CsErP2O7 (P2_1/c)
functional: r2SCAN meta-GGA
isochoric heat capacity (50 K): 52 J/(mol K)
isochoric heat capacity (100 K): 96 J/(mol K)
isochoric heat capacity (200 K): 152 J/(mol K)
isochoric heat capacity (298 K): 186 J/(mol K)
isochoric heat capacity (600 K): 239 J/(mol K)
isochoric heat capacity (1000 K): 260 J/(mol K)

Ca2MnAs2 (Ibam)
functional: r2SCAN meta-GGA
isochoric heat capacity (50 K): 36.5 J/(mol K)
isochoric heat capacity (100 K): 82.0 J/(mol K)
isochoric heat capacity (200 K): 111.0 J/(mol K)
isochoric heat capacity (298 K): 118.0 J/(mol K)
isochoric heat capacity (600 K): 123.0 J/(mol K)
isochoric heat capacity (1000 K): 124.0 J/(mol K)

CsBiF6 (R-3)
functional: r2SCAN meta-GGA
isochoric heat capacity (50 K): 71.2 J/(mol K)
isochoric heat capacity (100 K): 112.8 J/(mol K)
isochoric heat capacity (200 K): 153.6 J/(mol K)
isochoric heat capacity (298 K): 172.8 J/(mol K)
isochoric heat capacity (600 K): 192.0 J/(mol K)
isochoric heat capacity (1000 K): 196.8 J/(mol K)

Pt2AlCrO8 (Immm)
functional: r2SCAN meta-GGA
isochoric heat capacity (50 K): 16 J/(mol K)
isochoric heat capacity (100 K): 61 J/(mol K)
isochoric heat capacity (200 K): 150 J/(mol K)
isochoric heat capacity (298 K): 206 J/(mol K)
isochoric heat capacity (600 K): 270 J/(mol K)
isochoric heat capacity (1000 K): 288 J/(mol K)

CsYCdSe3 (Cmcm)
functional: r2SCAN+rVV10
isochoric heat capacity (50 K): 71.4 J/(mol K)
isochoric heat capacity (100 K): 116.4 J/(mol K)
isochoric heat capacity (200 K): 139.8 J/(mol K)
isochoric heat capacity (298 K): 145.2 J/(mol K)
isochoric heat capacity (600 K): 148.2 J/(mol K)
isochoric heat capacity (1000 K): 149.4 J/(mol K)

HP2-SiS2 (P2_1/c)
functional: r2SCAN meta-GGA
isochoric heat capacity (50 K): 13.2 J/(mol K)
isochoric heat capacity (100 K): 29.1 J/(mol K)
isochoric heat capacity (200 K): 50.1 J/(mol K)
isochoric heat capacity (298 K): 60.6 J/(mol K)
isochoric heat capacity (600 K): 70.5 J/(mol K)
isochoric heat capacity (1000 K): 73.2 J/(mol K)
measured: SiS2 (Ibam): heat capacity 77.5 J/(mol K) (298 K)

AgCu2PSe4 (I-42m)
functional: r2SCAN meta-GGA
isochoric heat capacity (50 K): 77.6 J/(mol K)
isochoric heat capacity (100 K): 135.2 J/(mol K)
isochoric heat capacity (200 K): 176.0 J/(mol K)
isochoric heat capacity (298 K): 188.0 J/(mol K)
isochoric heat capacity (600 K): 196.8 J/(mol K)
isochoric heat capacity (1000 K): 198.4 J/(mol K)

Gd3RuO7 (Cmc2_1)
functional: r2SCAN meta-GGA
isochoric heat capacity (50 K): 43 J/(mol K)
isochoric heat capacity (100 K): 100 J/(mol K)
isochoric heat capacity (200 K): 180 J/(mol K)
isochoric heat capacity (298 K): 220 J/(mol K)
isochoric heat capacity (600 K): 257 J/(mol K)
isochoric heat capacity (1000 K): 268 J/(mol K)

NaCl-type SrO
functional: r2SCAN meta-GGA
isochoric heat capacity (50 K): 9.0 J/(mol K)
isochoric heat capacity (100 K): 24.6 J/(mol K)
isochoric heat capacity (200 K): 39.8 J/(mol K)
isochoric heat capacity (298 K): 44.8 J/(mol K)
isochoric heat capacity (600 K): 48.6 J/(mol K)
isochoric heat capacity (1000 K): 49.4 J/(mol K)
measured: heat capacity 45 J/(mol K) (298.15 K, evaluated compilation)

GdNiBi (F-43m)
functional: r2SCAN meta-GGA
isochoric heat capacity (50 K): 32.7 J/(mol K)
isochoric heat capacity (100 K): 58.8 J/(mol K)
isochoric heat capacity (200 K): 70.2 J/(mol K)
isochoric heat capacity (298 K): 72.6 J/(mol K)
isochoric heat capacity (600 K): 74.4 J/(mol K)
isochoric heat capacity (1000 K): 74.7 J/(mol K)

MgMn2GaO6 (P1)
functional: r2SCAN+U
isochoric heat capacity (50 K): 12 J/(mol K)
isochoric heat capacity (100 K): 53 J/(mol K)
isochoric heat capacity (200 K): 138 J/(mol K)
isochoric heat capacity (298 K): 184 J/(mol K)
isochoric heat capacity (600 K): 230 J/(mol K)
isochoric heat capacity (1000 K): 242 J/(mol K)

Ba2SnSb2 (Cmc21)
functional: r2SCAN+rVV10
isochoric heat capacity (50 K): 75.5 J/(mol K)
isochoric heat capacity (100 K): 107.5 J/(mol K)
isochoric heat capacity (200 K): 120.0 J/(mol K)
isochoric heat capacity (298 K): 122.5 J/(mol K)
isochoric heat capacity (600 K): 124.0 J/(mol K)
isochoric heat capacity (1000 K): 124.5 J/(mol K)

Ag6Mo2O7ClF3 (P3m1)
functional: r2SCAN meta-GGA
isochoric heat capacity (50 K): 156 J/(mol K)
isochoric heat capacity (100 K): 258 J/(mol K)
isochoric heat capacity (200 K): 357 J/(mol K)
isochoric heat capacity (298 K): 403 J/(mol K)
isochoric heat capacity (600 K): 450 J/(mol K)
isochoric heat capacity (1000 K): 466 J/(mol K)

Co5Ge (Cmmm)
functional: r2SCAN meta-GGA
isochoric heat capacity (50 K): 27.0 J/(mol K)
isochoric heat capacity (100 K): 82.8 J/(mol K)
isochoric heat capacity (200 K): 126.6 J/(mol K)
isochoric heat capacity (298 K): 138.6 J/(mol K)
isochoric heat capacity (600 K): 147.0 J/(mol K)
isochoric heat capacity (1000 K): 148.8 J/(mol K)

SrMnSn (P4/nmm)
functional: r2SCAN meta-GGA
isochoric heat capacity (50 K): 33.0 J/(mol K)
isochoric heat capacity (100 K): 58.2 J/(mol K)
isochoric heat capacity (200 K): 69.9 J/(mol K)
isochoric heat capacity (298 K): 72.6 J/(mol K)
isochoric heat capacity (600 K): 74.4 J/(mol K)
isochoric heat capacity (1000 K): 74.7 J/(mol K)

DyVO4 (I4_1/a)
functional: r2SCAN meta-GGA
isochoric heat capacity (50 K): 16.2 J/(mol K)
isochoric heat capacity (100 K): 46.8 J/(mol K)
isochoric heat capacity (200 K): 88.2 J/(mol K)
isochoric heat capacity (298 K): 110.4 J/(mol K)
isochoric heat capacity (600 K): 136.2 J/(mol K)
isochoric heat capacity (1000 K): 144.6 J/(mol K)